At the r2SCAN+U+rVV10 level, monoclinic CsAgCrCl6 in C2, #5 shows a principal EFG component V_zz at the Cr site of 1.37 ×10²¹ V/m², an EFG asymmetry (Cr) of 0.07, a magnitude of the Cr quadrupole coupling constant of 4.96 MHz and a position of the highest-frequency peak in the chromium NQR spectrum of 2.48 MHz.
According to r²SCAN, an Ag substitutional on Ti in amorphous TiO2 (mean over sites) (remark: the same calculation in HSE06 failed its lab check; a learned potential made the glass) has a trap level E_t − E_v (-1/0) of 0.83 eV, a trap level E_t − E_v (-2/-1) of 1.23 eV, a trap level E_t − E_v (-3/-2) of 1.46 eV, a trap level E_t − E_v (-2/0) of 1.03 eV and a trap level E_t − E_v (-3/-1) of 1.35 eV.
According to r2SCAN+rVV10, rhombohedral PdPt4Te8 in R-3m, #166 has an average atomic basin volume of palladium from Bader analysis of 19.0 Å3, an average atomic basin volume of platinum from Bader analysis of 20.5 Å3 and an average atomic basin volume of tellurium from Bader analysis of 29.7 Å3.
According to PBEsol + SOC, hexagonal Zr6GaBi2 in P-62m, #189 has a phonon energy at which the cumulative resistivity at 77 K reaches 50% of its total of 13 meV.
According to r²SCAN, orthorhombic Mg5AgIn6 in Immm, #71 has an ω_p of 8.11 eV, an RMS Fermi velocity of 12.7 ×10⁵ m/s, a ρλ of 9.98 ×10⁻¹⁶ Ω m², a minimum plasma frequency of 7.76 eV, a max. plasma freq. of 8.50 eV and a ρλ product along the best axis of 9.25 ×10⁻¹⁶ Ω m².
At the r2SCAN+rVV10 level, monoclinic Pb6As2PI3 in C2/m, #12 shows an average volume per atom of 32.1 Å³/atom.
According to PBEsol, a N substitutional on O in monoclinic CaOF in C2/m, #12 (1 in 8) has a total magnetization of the cell of 1 μ_B and a maximum local spin moment of 0.353 μ_B.
According to r²SCAN, monoclinic Bi2Se3 in P2_1/m, #11 has an optical absorption threshold at 10 per micron of 1.789 eV, an optical reflectance for 589 nm light of 45.60 %, an index of refraction at 589 nm of 4.975, an optical extinction coefficient at a wavelength of 589 nm of 0.938, an index of refraction at 193 nm of 0.914 and an optical extinction coefficient at a wavelength of 193 nm of 1.309.
At the OFR2 level, orthorhombic ZnHgTe2 in Pmn2_1, #31 (at 1 GPa) shows an average volume per atom of 30.4 Å³/atom.
At the r²SCAN level, the (100) surface of RhNi in I41/amd (5.4 Å film) (remark: doubtful: it includes the strain energy of another functional's geometry) shows a γ_surf of 2.41 J m-2.
According to r²SCAN, monoclinic Ca6Cu3Ge5 in Cm, #8 has an enthalpy of formation of -0.57 eV atom⁻¹.
According to PBEsol, the (001) surface of Pt2Cu in Cmcm (9.7 Å film) has a γ_surf of 2.24 J m-2.
At the r2SCAN+rVV10 level, tetragonal CuAlTe2(110) covered by hexagonal YSi2(10-10) (remark: this method failed a lab check: work of separation) shows a W_sep of 0.867 J m-2.
According to PBEsol, kravtsovite (PdAg2S) has a net spin moment of 0.00 μB per atom.
At the r2SCAN+rVV10 level, orthorhombic AlSCl in Pca2_1, #29 shows an electron band mass of 1.10 m₀.
According to r2SCAN with HSE06 band edges, a Cl substitutional on O in monoclinic Zn4V2O9 in P2_1, #4 (site 2a at 0.01 0.18 0.08) (remark: further charges may be stable) has an unpaired-spin count for q = +1 of 0.00 and an unpaired-spin count for q = 0 of 1.
At the HSE06 level, Cs2InGaTe4 in Cc shows a calculated band gap of 2.26 eV.
At the r2SCAN+rVV10 level, orthorhombic SiB3(010) covered by cubic InAs(110) shows a W_sep of 1.98 J m-2, a shortest nearest-neighbor distance across the interface of 2.12 Å and an interface dipole of -1.27 eV.
At the r²SCAN level, Ba2CrMn2P2O2 in I4/mmm shows a modulus of rigidity (G) of 52 GPa and a tensile modulus of 126 GPa.
In experiments on Hg3AsS4Cl (P63mc), the band gap is 2.41 eV (optical absorption). At the B3LYP level, hexagonal Hg3AsS4Cl in P6_3mc, #186 (on the r2SCAN structure) (remark: it relaxed far from the starting structure) shows a calculated band gap of 2.68 eV.
According to r2SCAN+rVV10, rhombohedral Cs6UO6 in R-3, #148 has an enthalpy of formation of -2.21 eV atom⁻¹.
According to r²SCAN, rhombohedral CuZnP in R3m, #160 has a ratio of bulk to shear moduli (K/G) of 3.12, a longitudinal speed of sound of 4.83 km/s, a shear wave velocity of 2.29 km/s, an average sound velocity of 2.57 km/s, a Debye temperature θ_D of 304 K and a lower limit of lattice thermal conductivity of 0.82 W m-1 K-1.
At the PBEsol level, orthorhombic Ti4MoCo in Cmmm, #65 shows a modulus of rigidity (G) of 54 GPa and a tensile modulus of 145 GPa.
At the r²SCAN level, hexagonal Y3PdAl3Ge2 in P-62m, #189 shows an Y-4d N(E_F) per eV per Y atom of 0.54, a Pd-4d N(E_F) per eV per Pd atom of 0.27, an Al-3p N(E_F) per eV per Al atom of 0.25, a Ge-4s N(E_F) per eV per Ge atom of 0.033 and a Ge-4p N(E_F) per eV per Ge atom of 0.15.